Within HSEsol+SOC, the (100) surface of K4OBr2 (I4/mmm) (12.8 Å film) is found to have a valence band maximum below the vacuum level of 3.4 eV.
NpCrRb₂S₄ (P2/m, monoclinic) was studied in r2SCAN+rVV10, where its on-site magnetic moment m_Cr equals 3.08 μ_B and its on-site magnetic moment m_Np equals 3.48 μ_B.
Within r2SCAN, CdGeAsSb (Cc, monoclinic) is found to have a lowest Γ-point phonon frequency excluding acoustic modes (imaginary reported as negative) of 40.58 cm-1.
Within OFR2, a silver-on-zinc substitution in ZnLaSi (P6̄m2, hexagonal) (substituted fraction x = 1/8) (remark: doubtful: it includes the strain energy of another functional's geometry) is found to have a substitution energy E_sub of 0.4 eV.
CoCuO₃ (011̄2) (R3̄, rhombohedral) (top layer 2 O, then CuCo) was studied in r2SCAN+U, where its surface energy per unit area equals 1.4 J/m^2.
2H-GaP (at 6 GPa) was studied in r2SCAN, where its average volume per atom equals 19 Å³ per atom. Experiment gives GaP (F-43m) at ambient pressure a volume of 20.24 Å³/atom (diffraction).
Within HSE06 with r2SCAN's spin-orbit shift, the 2D heterostructure GaGeTe/GaS is found to have a calculated band gap of GaS of 3.30 eV and a calculated band gap of GaGeTe of 1.58 eV.
Within r2SCAN, Al₃GaIr₂ (Pmc2₁, orthorhombic) is found to have a formation energy of -0.8 eV/atom.
C₁₀H₁₂CuN₄O₄ (P2₁/c, monoclinic) was studied in r2SCAN+rVV10, where its N 2p PDOS per atom integrated over occupied states equals 3.4, its centroid of the occupied N 2p PDOS (E_VBM = 0) equals -5.96 eV, its H 1s PDOS per atom integrated over occupied states equals 0.6 and its centroid of the occupied H 1s PDOS (E_VBM = 0) equals -6.62 eV.
GaCuTeSe (I2₁2₁2₁, orthorhombic) was studied in r2SCAN+rVV10 shifted to the HSE06 gap, where its refractive index in the long-wavelength limit equals 3.06, its high-frequency dielectric constant equals 9.38, its n(589 nm) equals 3.56, its Δn (long-wavelength limit) equals 0.031, its optical anisotropy Δn (589 nm) equals 0.041 and its energy at which direct absorption first reaches 1 per micrometre equals 1.27 eV.
Within r2SCAN, CuRb₃O₃ (P1̄, triclinic) is found to have a ΔE(VB1–VB2) of 0.02 eV.
Within r2SCAN, Al₁₉Co₆ (C2/m, monoclinic) is found to have a modulus of rigidity of 71 GPa and a Young's modulus E of 181 GPa.
Sn₃Zn₄Ba₂Ge (P4̄m2, tetragonal) was studied in r2SCAN, where its bare conduction-electron plasma energy E_p equals 4.62 eV, its unscreened plasma energy (minimum over polarisation directions) equals 2.29 eV, its energy of the lowest-lying plasmon equals 11.54 eV, its solar absorptance α_s (opaque) equals 43 %, its daylight transmittance of a 10 nm film equals 18 % and its width of the photon-energy range with hyperbolic dispersion equals 0.31 eV.
CsO₈ (C2/m, monoclinic) was studied in HSE06, where its calculated minimum vertical gap between the valence and conduction bands equals 0.12 eV.
LaIrAs (I41md) (-2% biaxial strain in the (100) plane) was studied in MN15-L, where its DOS near E_F (about ±0.2 eV) equals 0.565 states/eV per atom.
AlGa₃Ta₄ (Pmm2, orthorhombic) was studied in MS-B86bl, where its calculated energy gap equals 0.0 eV.
The (310) surface of ZnCN2 (I-42d) (ending in Zn over N, half a plane of C2N4, C, Zn, N and Zn) was studied in r2SCAN, where its energy of occupied surface states above the valence band maximum equals 0.72 eV, its offset of the empty surface band minimum below the bulk CBM equals 0.41 eV and its directionally averaged tensile surface stress equals -0.7 N/m.
Within PBEsol, a (101̄0)-oriented slab of Ir₃Ti₄ (thickness ≈ 13 Å) is found to have a work function of 3.9 eV.
Within r2SCAN+rVV10, As₂Se₂S (P1̄, triclinic) is found to have an electric field gradient V_zz at S of -22.1 ×10²¹ V/m², an EFG asymmetry parameter η at the S site of 0.41, an unsigned quadrupole coupling constant (QCC) of S of 37.0 MHz and a highest nuclear quadrupole resonance frequency of sulfur of 19.0 MHz.
Cu₂Pd₇ (C2/m, monoclinic) was studied in MACE-MPA-0 (machine-learned potential), where its average volume per atom equals 15 Å³ per atom.
trigonal Ge₂Bi₂Te₅ was studied in r2SCAN, where its m_e* equals 0.11 m_e.
IrZrSi (Pnma, orthorhombic) was studied in PET-OMAD-S (machine-learned potential), where its average volume per atom equals 16 Å³ per atom.
AsF₅ (I4/m, tetragonal) was studied in r2SCAN+rVV10, where its in-plane electron effective mass m*_ab equals 1.2 m_e and its electron effective mass along [001] equals 0.71 m_e.
The (20-1) surface of SrTi(PO4)2 (C2/c) (ending in half a plane of SrO2 over 2 O) was studied in r2SCAN, where its change in distance of the outermost Sr atoms from the slab midplane on relaxation equals -0.68 Å.